{"formula": "CsYSe2O6", "sg": "Pa-3", "xc": "r2SCAN", "oxygen 2p occupation number per atom": 4.9, "O 2p-band center vs. VBM (occupied states) [eV]": -2.66}
{"formula": "ordered WSe0.25Te1.75", "sg": "Cm", "case": "-0.8% axial strain in the [001] direction", "xc": "r²SCAN+rVV10", "lattice parameter a [Å]": 28.95, "lattice constant b [Å]": 3.512, "lattice parameter c [Å]": 6.025, "density ρ [g/cm^3]": 9.463, "average distance from each atom to its closest neighbor [Å]": 2.671, "d_min(Te–first shell) [Å]": 2.710}
{"formula": "CaAu2GaAl", "sg": "P4/nmm", "xc": "r2SCAN", "B0 [GPa]": 85}
{"formula": "Sr(PF6)Cl", "sg": "R3m", "xc": "r²SCAN shifted to the HSE06 gap", "n⊥c (λ = 589 nm)": 1.49, "refractive index n in the crystallographic c direction at λ = 589 nm": 1.46}
{"formula": "MgZnSe2", "sg": "P3m1", "case": "electrons", "xc": "r²SCAN with spin–orbit coupling", "300 K Seebeck coefficient when doped to 1e+18 carriers per cubic centimeter [uV/K]": -265, "300 K Seebeck coefficient when doped to 1e+19 carriers per cubic centimeter [uV/K]": -101, "300 K Seebeck coefficient when doped to 1e+20 carriers per cubic centimeter [uV/K]": -26}
{"formula": "HgCu2GeSeS3", "sg": "Cm", "case": "Ni substituting for Cu (Ni_Cu)", "xc": "r²SCAN with HSE06 band edges", "(+/0) level relative to the valence band maximum [eV]": 0.68, "donor ionization energy (+/0) [eV]": 0.27}
{"formula": "SrY5Zn6", "sg": "Cmmm", "xc": "r2SCAN", "ε2 at 0.5 eV excluding the intraband (Drude) term": 43, "ε2 at 0.75 eV excluding the intraband (Drude) term": 23, "ε2 at 1 eV excluding the intraband (Drude) term": 16, "ε2 at 1.25 eV excluding the intraband (Drude) term": 16, "ε2 at 1.5 eV excluding the intraband (Drude) term": 16, "ε2 at 2 eV excluding the intraband (Drude) term": 17}
{"formula": "Zr2PuF11", "sg": "Ibam", "xc": "r2SCAN", "volume [Å³ per atom]": 15}
{"formula": "AgSnS2O8", "sg": "R-3", "xc": "r²SCAN shifted to the HSE06 gap", "n⊥c (λ = 589 nm)": 1.92, "refractive index n in the crystallographic c direction at λ = 589 nm": 1.93}
{"formula": "La4Cu2O", "sg": "I4/mmm", "case": "(100) surface, 4.9 Å film", "xc": "r2SCAN", "average distance from each atom to its closest neighbor [Å]": 2.643, "vertical distance between the film's topmost and bottommost nuclei [Å]": 4.216, "smallest interatomic separation [Å]": 2.340}
{"formula": "TlNa4I5", "sg": "Immm", "xc": "r2SCAN", "lowest zone-center optical phonon frequency (negative if imaginary) [1/cm]": 26.12}
{"formula": "D023 Al3Zr", "experimental value": "formation enthalpy = -206.4 kJ/mol (D023 tetragonal (tI16), 298 K, solution calorimetry in liquid Al)", "xc": "r2SCAN", "formation energy from the elements [eV per atom]": -0.5}
{"formula": "SnLi2Se3", "sg": "Cc", "case": "Se vacancy defect (Vac_Se), Wyckoff position 4a (0.12, 0.1, 0.37)", "xc": "r²SCAN+rVV10 with HSE06 band edges", "remark": "further charges may be stable", "emission FWHM at 300 K for electron capture in charge state +1 [eV]": 0.46}
{"formula": "WSc6O12", "sg": "R-3", "xc": "HSE06, of the electrons alone, at long wavelengths", "birefringence": 0.044, "optical index n": 2.098}
{"formula": "SnC", "sg": "P63mc", "case": "-0.8% uniaxial strain along [11-20]", "xc": "r2SCAN", "calculated Eg^dir [eV]": 1.054}
{"formula": "ZnSrF4", "sg": "I41/a", "xc": "r2SCAN", "most intense Raman peak [1/cm]": 479, "percentage of the total Raman spectral area in the strongest line": 27, "Raman efficiency (strongest line) [×10⁻⁹ per cm per sr]": 11, "Raman efficiency summed over all modes [×10⁻⁹ per cm per sr]": 41, "average electronic dielectric constant": 2.22}
{"formula": "Ti2RhSe4", "sg": "C2/m", "xc": "r2SCAN", "spectral width of the hyperbolic regime [eV]": 0.00, "absorptive part ε2 of the interband dielectric function averaged from 800 to 2500 nm": 30}
{"formula": "Cu2SF", "sg": "R-3m", "xc": "r2SCAN", "volume [Å³ per atom]": 16}
{"formula": "Zn2SrN2", "sg": "C2/m", "xc": "r2SCAN", "single-crystal elastic constant C11 [GPa]": 184, "single-crystal elastic constant C12 [GPa]": 85.7, "single-crystal elastic constant C13 [GPa]": 85.7, "single-crystal elastic constant C22 [GPa]": 185, "single-crystal elastic constant C23 [GPa]": 71.3, "single-crystal elastic constant C33 [GPa]": 211}
{"formula": "TaMnZn2O6", "sg": "P1", "xc": "r²SCAN+U", "distance to the convex hull [meV/atom]": 56, "density ρ [g/cm^3]": 7.15, "ΔEf with SOC [eV per atom]": -2.276}
{"formula": "wurtzite CdS", "sg": "P63mc", "case": "P substituting for S (P_S)", "xc": "HSE06", "zero-phonon line (ZPL) for electron capture at q = 0 [eV]": 1.40, "Franck-Condon shift dFC for capture of an electron by a center of charge 0 [eV]": 0.42, "mean energy of the phonons coupled to electron capture by a center of charge 0 [meV]": 26, "lower bound to the Huang-Rhys S factor for electron capture at a centre in charge state 0": 16.3, "classical energy barrier to non-radiative electron capture by the defect in charge state 0 [eV]": 0.57, "Eem (radiative e⁻ capture, initial charge 0) [eV]": 0.98}
{"formula": "GeSe", "sg": "R-3m", "case": "two-dimensional structure, 3 layers thick", "xc": "LDA", "energy of cleavage [J m-2]": 0.6}
{"formula": "VCuK2S4", "sg": "Fddd", "xc": "HSE06", "ion-clamped dielectric constant": 4.54, "optical index n": 2.13, "birefringence": 0.417, "reflectivity below the band gap": 0.130, "high-frequency polarizability α∞ [Å³ per formula unit]": 24.7}
{"formula": "olivine-type LuNaGeO4", "xc": "r2SCAN", "energy separation between the two highest valence bands [eV]": 0.00}
{"formula": "ordered HgSe0.375Te0.625", "sg": "P3m1", "xc": "PET-OMAD-S (machine-learned potential)", "B0 [GPa]": 43}
{"formula": "Ta5GaO14", "sg": "P2/c", "case": "NSP calculation", "xc": "r2SCAN", "density ρ [g/cm^3]": 8.59, "cohesive energy [eV per atom]": 7.07}
{"formula": "Y2MgSiO6", "sg": "R-3", "xc": "PBEsol", "B0 [GPa]": 171}
{"formula": "C32H26CoF6N4O6", "sg": "P-1", "xc": "r²SCAN+rVV10", "mean net atomic charge of N from Bader analysis [e]": -1.34, "mean net atomic charge of H from Bader analysis [e]": 0.18, "mean net atomic charge of Co from Bader analysis [e]": 1.42, "mean net atomic charge of C from Bader analysis [e]": 0.34, "mean net atomic charge of O from Bader analysis [e]": -1.27, "mean net atomic charge of F from Bader analysis [e]": -0.68}
{"formula": "Li3Ba2US6", "sg": "C2/m", "xc": "HSE06", "calculated band gap [eV]": 2.8}
{"formula": "SnAuHo", "sg": "P63mc", "xc": "r2SCAN", "ε2 at 0.5 eV excluding the intraband (Drude) term": 0.59, "ε2 at 0.75 eV excluding the intraband (Drude) term": 6.3, "ε2 at 1 eV excluding the intraband (Drude) term": 17, "ε2 at 1.25 eV excluding the intraband (Drude) term": 16, "ε2 at 1.5 eV excluding the intraband (Drude) term": 14, "ε2 at 2 eV excluding the intraband (Drude) term": 30}
{"formula": "NiAgCa2N2", "sg": "Pmmm", "xc": "r2SCAN", "shortest Ni–N distance [Å]": 1.74, "shortest Ag–N distance [Å]": 2.05, "shortest Ca–N distance [Å]": 2.42}
{"formula": "Rb5AtCl4", "sg": "C2/m", "xc": "r²SCAN+rVV10", "distance to the convex hull [meV/atom]": 25, "density ρ [g/cm^3]": 3.40, "ΔEf with SOC [eV per atom]": -2.080}